Calculated properties

| crystal | symmetry | system | method | remark | result | experiment |
|---|---|---|---|---|---|---|
| monoclinic InB<sub>3</sub>N<sub>3</sub>Sb | Cm | - | HSE06 hybrid DFT | doubtful: it relaxed to a cell whose proportions differ from the given one's by over 8% | density of states within about 0.2 eV of the Fermi level 0.174 states/eV per atom | - |
| orthorhombic Ni<sub>10</sub>ZrLa | Pmmm | - | r2SCAN meta-GGA | - | site moments (La) -0.07 μB; site moments (Zr) -0.11 μB | - |
| rhombohedral RuY<sub>3</sub>O<sub>6</sub> | R-3 | evaluated at temperature T = 600 K | r2SCAN meta-GGA | - | cubic forces at classical thermal displacements percent of harmonic 19; four phonon percent of heat carrying phonons scattering 7; tunnelling percent of conductivity 18 | - |
| orthorhombic K<sub>2</sub>As<sub>2</sub>P | Fmmm | - | r²SCAN+rVV10 | - | shear modulus 10.2 GPa; Young's modulus 25.8 GPa; Poisson ratio 0.27; density 2.88 g/cm³; hydrostatic bulk modulus 17.9 GPa; universal anisotropy index 0.74 | - |
| trigonal BiTeI | P3m1 | - | AM05 | it relaxed far from the starting structure | formation energy -0.35 eV/atom | formation enthalpy -82.58 kJ/mol (298 K, EMF data of Aliev and Babanly 2008) |
| orthorhombic Hf<sub>2</sub>ZnCaN<sub>4</sub> | Cmcm | - | r2SCAN meta-GGA | - | bulk over shear modulus 1.55; longitudinal sound speed 6.08 km/s; transverse sound speed 3.58 km/s; mean sound speed 3.97 km/s; Debye temperature 509 K; minimum lattice thermal conductivity 1.4 W/(m K) | - |
| tetragonal ZnAgAuPt | P4mm | - | HSE06 hybrid DFT | - | bulk modulus 138 GPa | - |
| monoclinic InAgRbCl<sub>6</sub> | C2 | (100)-oriented surface, d<sub>slab</sub> = 10.4 Å | r2SCAN meta-GGA | - | surface energy 0.14 J/m2 | - |